{"compound": "α-Ti₃O₅", "method": "hybrid DFT (HSE06)", "calculated band gap Eg [eV]": 1.5, "observed": "Ti3O5 (C2/m): band gap 0.14 eV"}
{"compound": "α-quartz SiO₂", "space_group": "P3₂21, trigonal", "system": "interstitial potassium adjacent to hafnium substituting for silicon", "method": "DFT (r2SCAN)", "remark": "the host may rearrange around Hf_Si–K_i(0); the host may rearrange around Hf_Si–K_i(-1)", "metastable (0/−) defect level above the top of the valence band [eV]": 5.13}
{"compound": "Cr₂C", "space_group": "P3̄1m, trigonal", "method": "DFT (r2SCAN)", "remark": "With all its spins parallel, the crystal lies 104 meV per spin above this order in r2SCAN, which is far less than in the model. So its spins don't follow the model, and none of these values can be relied on", "Weiss temperature θW [K]": -1490}
{"compound": "Zn₆Zr₂Y", "space_group": "P6/mmm, hexagonal", "method": "DFT (r2SCAN)", "N(EF) [per eV per atom]": 0.47}
{"compound": "WCs₃F₆", "space_group": "P4/mnc, tetragonal", "method": "r2SCAN+U", "size of the spin moment per tungsten atom with spin-orbit interaction included [μ_B]": 1.50, "total spin moment (SOC included) [μB per formula unit]": 2.96}
{"compound": "cubic Pu₂O₃", "method": "r2SCAN+U", "shortest Pu–O distance [angstrom]": 2.33}
{"compound": "Ni₃Sc₂", "space_group": "Immm, orthorhombic", "method": "DFT (r2SCAN)", "spectral width of the indefinite-permittivity range [eV]": 0.00, "⟨ε2^inter⟩ (800–2500 nm)": 33}
{"compound": "SrGa2SnO6", "space_group": "R-3", "method": "DFT (r2SCAN)", "remark": "without LO-TO splitting", "maximum zone-center phonon frequency (no LO-TO splitting) [1/cm]": 609}
{"compound": "UK₂CsF₈", "space_group": "I4/mmm, tetragonal", "method": "r2SCAN+U", "energy separation between the spin-up and spin-down valence band maxima [eV]": 2.09, "width of the fully spin-polarized energy window above the CBM [eV]": 0.72}
{"compound": "GaRh₁₂B₆", "space_group": "Im3̄, cubic", "method": "DFT (r2SCAN)", "stiffness coefficient c11 [GPa]": 345, "stiffness coefficient c12 [GPa]": 180, "stiffness coefficient c44 [GPa]": 66.3}
{"compound": "CuPt-ordered Ga₀.₅Al₀.₅As", "method": "HSE06 with spin-orbit coupling", "calculated band gap Eg [eV]": 1.7}
{"compound": "MoFeSbO₆", "space_group": "P4₂nm, tetragonal", "method": "r2SCAN+U", "Fe 3d orbital occupancy per atom": 6.1, "centroid of the occupied Fe 3d PDOS (E_VBM = 0) [eV]": -3.18, "Mo 4d orbital occupancy per atom": 3.5, "centroid of the occupied Mo 4d PDOS (E_VBM = 0) [eV]": -5.16, "Sb 5s orbital occupancy per atom": 0.7, "centroid of the occupied Sb 5s PDOS (E_VBM = 0) [eV]": -9.76}
{"compound": "SnCu₂AgF₈", "space_group": "C2/m, monoclinic", "method": "DFT (r2SCAN)", "magnetization M [μ_B/atom]": 0.1}
{"compound": "TlCsSiSe₃", "space_group": "P1̄, triclinic", "method": "r2SCAN+rVV10", "effective electron mass at 9° to the [11̄0] direction [m_e]": 0.73, "effective electron mass at 21° to the [110] direction [m_e]": 1.1, "me* at 13° from c [m_e]": 1.6}
{"compound": "Pt₅HfP", "space_group": "P4/mmm, tetragonal", "method": "DFT (r2SCAN)", "incompressibility [GPa]": 234}
{"compound": "Nb₃Sc₂Ge₃", "space_group": "Amm2, orthorhombic", "system": "(1 0 1) surface plane", "method": "DFT (r2SCAN)", "surface energy [J/m²]": 1.9}